DFT results

Crystal  Space group  Case  lab value  Method  Remark  Result
aluminum nitride (AlN)  -  pressure: 20 GPa  AlN (wurtzite, P63mc) at ambient pressure: standard entropy = 20 J/(mol K) (298 K)  DFT-LDA  -  298.15 K entropy 18.858 J/(mol K)
Th2Mo2C3  C2/m  -  -  PBEsol, quasi-harmonic to first order, at constant pressure, with the electrons' part, if any  -  isobaric heat capacity Cp at 300 K (PBEsol) 144.2 J/(mol K)
3R-CuLaO2  -  element: Cu  -  PBEsol, harmonic  -  upper bound over lower bound of the lowest phononic bandgap from DFT-PBEsol (taken as 1 without a gap) 1.03; ZPE (PBEsol) 49.8 meV/atom; vibrational entropy at 298 K (PBEsol) 111.6 J/(mol K); harmonic lattice specific heat at 298 K computed with the PBEsol functional 84.0 J/(mol K); average Cu vibrational frequency (PBEsol) 159 cm⁻¹; DFT-PBEsol per-axis ⟨u²⟩^(1/2) of Cu at T = 298 K 0.122 Å
NeIr4P12  Im-3, cubic  element: Ne  -  PBEsol, harmonic  -  upper bound over lower bound of the lowest phononic bandgap from DFT-PBEsol (taken as 1 without a gap) 1.21; ZPE (PBEsol) 56.7 meV/atom; vibrational entropy at 298 K (PBEsol) 345 J/(mol K); average Ne vibrational frequency (PBEsol) 162 cm⁻¹; mean force constant of Ne (PBEsol) 32 N/m; DFT-PBEsol per-axis ⟨u²⟩^(1/2) of Ne at T = 0 K 0.0723 Å
Sc3IF8  P4/mmm  -  -  r2SCAN, harmonic  -  upper bound over lower bound of the lowest forbidden phonon frequency range (DFT-r2SCAN, 1 if there is none) 1; DFT-r2SCAN zero point energy 47.6 meV/atom; vib. entropy (298 K, r2SCAN) 332 J/(mol K)
zinc-blende CdS  F-43m  at 2 GPa  CdS (hexagonal, P63mc) at ambient pressure: linear thermal expansion coefficient = 4 10⁻⁶/K (300 K); CdS (wurtzite, P63mc) at ambient pressure: Grüneisen parameter = -0.8 (low-temperature limit, from thermal expansion), heat capacity = 48.6 J/(mol K) (single crystal, 298 K), standard entropy = 71 J/(mol K) (298 K)  PET-OMAD-S (machine-learned potential)  -  directionally averaged linear coefficient of thermal expansion (CTE) at 300 K 1.217 ppm/°C; Grüneisen coefficient at a temperature of 300 K 0.159; constant-pressure heat capacity (Cp) at 300 K 46.04 J/(mol K); 298.15 K entropy 72.68 J/(mol K)
InPd4LiGe  P4/mmm, tetragonal  element: Li  -  a learned potential, harmonic, on a structure that the potential relaxed and DFT didn't  -  upper-to-lower edge frequency ratio of the lowest phonon band gap (machine-learning potential, 1 if no gap) 1.1; zero-point energy from a machine-learned potential 32.6 meV/atom; vibrational contribution to the entropy at T = 298 K (ML potential) 234.5 J/(mol K); centroid of the Li partial VDOS from a machine-learned force field (MLFF) 365 cm⁻¹; rms displacement of Li along one axis at 298 K from a machine-learned potential 0.109 Å
Na4H3F  Pm-3m, cubic  -  -  DFT (PBEsol)  doubtful  directionally averaged linear coefficient of thermal expansion (CTE) at 300 K 34.85 ppm/°C; Grüneisen coefficient at a temperature of 300 K 1.355; constant-pressure heat capacity (Cp) at 300 K 152.24 J/(mol K); 298.15 K entropy 166.96 J/(mol K)
rock-salt BaO  Fm-3m  -  linear thermal expansion coefficient = 12.8 10⁻⁶/K (NaCl type, mean coefficient on heating, labelled alpha-1000), Grüneisen parameter = 1.631 (rock salt, 298 K), heat capacity = 48.2 J/(mol K) (300 K), standard entropy = 70.42 J/(mol K) (298 K)  DFT-LDA  -  directionally averaged linear coefficient of thermal expansion (CTE) at 300 K 12.45 ppm/°C; Grüneisen coefficient at a temperature of 300 K 1.688; constant-pressure heat capacity (Cp) at 300 K 47.68 J/(mol K); 298.15 K entropy 70.56 J/(mol K)
hexagonal close-packed silver (Ag)  -  initial structure: hcp  Ag (native silver, Fm-3m): standard entropy = 42.55 J/(mol K) (298 K)  PET-OMAD-S (machine-learned potential)  -  298.15 K entropy 41.67 J/(mol K)
cubic boron arsenide (BAs)  F-43m, cubic  -  linear thermal expansion coefficient = 3.85 10⁻⁶/K (zinc blende, 298 K, temperature-dependent X-ray diffraction), Grüneisen parameter = 0.82 (295 K, from measured expansion), heat capacity = 32.382 J/(mol K) (298.15 K), standard entropy = 31.5 J/(mol K) (298 K)  DFT (PBEsol)  -  directionally averaged linear coefficient of thermal expansion (CTE) at 300 K 3.977 ppm/°C; Grüneisen coefficient at a temperature of 300 K 0.805; constant-pressure heat capacity (Cp) at 300 K 34.38 J/(mol K); 298.15 K entropy 31.52 J/(mol K)
α-gallium(III) oxide (Ga2O3)  R-3c, rhombohedral  -  linear thermal expansion coefficient = 11 10⁻⁶/K (α (corundum), powder, along c); Ga2O3 (β, C2/m): heat capacity = 92.05 J/(mol K) (300.79 K, corrected for impurities); Ga2O3 (β, monoclinic, C2/m): standard entropy = 85 J/(mol K)  PET-OMAD-S (machine-learned potential)  -  lowest q = 0 optical phonon frequency ν_opt (minus sign if imaginary) 145.1 cm⁻¹; directionally averaged linear coefficient of thermal expansion (CTE) at 300 K 7.347 ppm/°C; Grüneisen coefficient at a temperature of 300 K 1.435; constant-pressure heat capacity (Cp) at 300 K 95.35 J/(mol K); 298.15 K entropy 85.00 J/(mol K)
HgAg2F4  Pbam, orthorhombic  -  -  a learned potential, harmonic, on a structure that the potential relaxed and DFT didn't  -  upper-to-lower edge frequency ratio of the lowest phonon band gap (machine-learning potential, 1 if no gap) 1; zero-point energy from a machine-learned potential 30.4 meV/atom; vibrational contribution to the entropy at T = 298 K (ML potential) 266.0 J/(mol K)
ZnNa2Te2  Ibam, orthorhombic  -  -  PET-MAD, harmonic (on a structure that the potential relaxed and DFT didn't)  -  upper-to-lower edge frequency ratio of the lowest phonon band gap (machine-learning potential, 1 if no gap) 1; zero-point energy from a machine-learned potential 20.4 meV/atom; vibrational contribution to the entropy at T = 298 K (ML potential) 221.0 J/(mol K); lattice specific heat Cv at 298 K (harmonic phonons, ML potential) 121.5 J/(mol K)
Ru4YLaB4  F222, orthorhombic  -  -  PBEsol, quasi-harmonic to first order, at constant pressure, with the electrons' part, if any  -  isobaric heat capacity Cp at 300 K (PBEsol) 206 J/(mol K)
rock salt scandium phosphide (ScP)  Fm-3m, cubic  -  -  DFT-LDA  -  directionally averaged linear coefficient of thermal expansion (CTE) at 300 K 8.878 ppm/°C; Grüneisen coefficient at a temperature of 300 K 1.426; constant-pressure heat capacity (Cp) at 300 K 44.10 J/(mol K); 298.15 K entropy 44.66 J/(mol K)
rock salt cesium bromide (CsBr)  Fm-3m, cubic  -  CsBr (CsCl structure, Pm-3m): heat capacity = 51.8 J/(mol K) (300 K); CsBr (CsCl type, Pm-3m): Grüneisen parameter = 1.984 (single crystal, 298 K, ultrasonic pulse); CsBr (Pm-3m): standard entropy = 113.05 J/(mol K) (298 K); CsBr (cubic, Pm-3m): linear thermal expansion coefficient = 48 10⁻⁶/K (single crystal)  DFT-LDA  -  directionally averaged linear coefficient of thermal expansion (CTE) at 300 K 27.72 ppm/°C; Grüneisen coefficient at a temperature of 300 K 1.467; constant-pressure heat capacity (Cp) at 300 K 51.24 J/(mol K); 298.15 K entropy 112.08 J/(mol K)
Ni2ZrSi2  I4/mmm, tetragonal  -  -  PET-OMAD-S (machine-learned potential)  -  lowest q = 0 optical phonon frequency ν_opt (minus sign if imaginary) 164.7 cm⁻¹; directionally averaged linear coefficient of thermal expansion (CTE) at 300 K 9.395 ppm/°C; Grüneisen coefficient at a temperature of 300 K 1.727; constant-pressure heat capacity (Cp) at 300 K 110.60 J/(mol K); 298.15 K entropy 127.15 J/(mol K)
Rb  Im-3m  at 4 GPa  Rb (Im-3m) at ambient pressure: standard entropy = 76.78 J/(mol K) (298.15 K); Rb (bcc, Im-3m) at ambient pressure: heat capacity = 31.06 J/(mol K) (298 K)  DFT (PBEsol)  -  constant-pressure heat capacity (Cp) at 300 K 25.61 J/(mol K); 298.15 K entropy 61.89 J/(mol K)
AcP  Fm-3m  -  -  PBEsol, harmonic  -  upper bound over lower bound of the lowest phononic bandgap from DFT-PBEsol (taken as 1 without a gap) 1.09; ZPE (PBEsol) 26.7 meV/atom; vibrational entropy at 298 K (PBEsol) 75.8 J/(mol K)
hexagonal close-packed sodium (Na)  -  -  Na (Im-3m): linear thermal expansion coefficient = 71 10⁻⁶/K, standard entropy = 12.2 cal/(mol K) (298 K, heat capacity integration); Na (bcc, Im-3m): linear thermal expansion coefficient = 70.6 10⁻⁶/K  DFT-LDA  -  basal-plane linear expansion coefficient α⊥ at 300 K 42.31 ppm/°C; αc at 300 K 69.25 ppm/°C; 298.15 K entropy 47.20 J/(mol K)
Al2K2As2O7  P-3m1, trigonal  -  -  a learned potential, harmonic, at constant volume, on a structure that the potential relaxed and DFT didn't  -  lattice specific heat Cv at 298 K (harmonic phonons, ML potential) 238 J/(mol K)
tantalum (Ta)  Im-3m, cubic  -  linear thermal expansion coefficient = 6.5 10⁻⁶/K (bcc, 293 K), Grüneisen parameter = 1.68, heat capacity = 25.3 J/(mol K) (273 to 373 K, mean over range), standard entropy = 41.5 J/(mol K) (298 K)  PET-OMAD-S (machine-learned potential)  -  directionally averaged linear coefficient of thermal expansion (CTE) at 300 K 7.908 ppm/°C; Grüneisen coefficient at a temperature of 300 K 1.839; constant-pressure heat capacity (Cp) at 300 K 24.66 J/(mol K); 298.15 K entropy 43.36 J/(mol K)
Tc  P-3m1  double counting: fixed, kelvin: 600  Tc (P63/mmc): band gap = 0 eV (a metal, no gap), Sommerfeld coefficient = 4.84 mJ/(mol K²)  PBEsol+DMFT at 600 K with a fixed double counting, paramagnetic  -  charge gap of the paramagnetic DMFT solution 0.0 eV; DMFT mass renormalization 1.2; DMFT-calculated electronic heat capacity coefficient per f.u. 2.9 mJ/(mol K²); largest long-lived local moment of the paramagnet along a single axis from dynamical mean-field theory 0.1 μB; maximum root-mean-square z component of the instantaneous local moment in DMFT 1.74 μB